Within r²SCAN+rVV10 with independent particles and HSE06's gap, where absorption reaches 1 per μm, carlinite (thallium(I) sulfide) (geometry optimized at the r²SCAN+rVV10 level) (remark: by direct transitions alone, 0.20 eV above the indirect gap) is found to have a calculated optical band gap energy of 1.55 eV. Experiment gives it a band gap of 1.12 eV (anti-CdI2-type superstructure, optical absorption).
Br5RbSn2 [I4/mcm] (geometry optimized at the r²SCAN+rVV10 level) was studied in G0W0 and the Bethe-Salpeter equation, for the lowest exciton, which may be dark or indirect (remark: estimated for the indirect exciton, with the direct one at 3.77 eV), where its calculated optical band gap energy equals 3.53 eV. As measured, it has a band gap of 3.08 eV (powder, diffuse reflectance).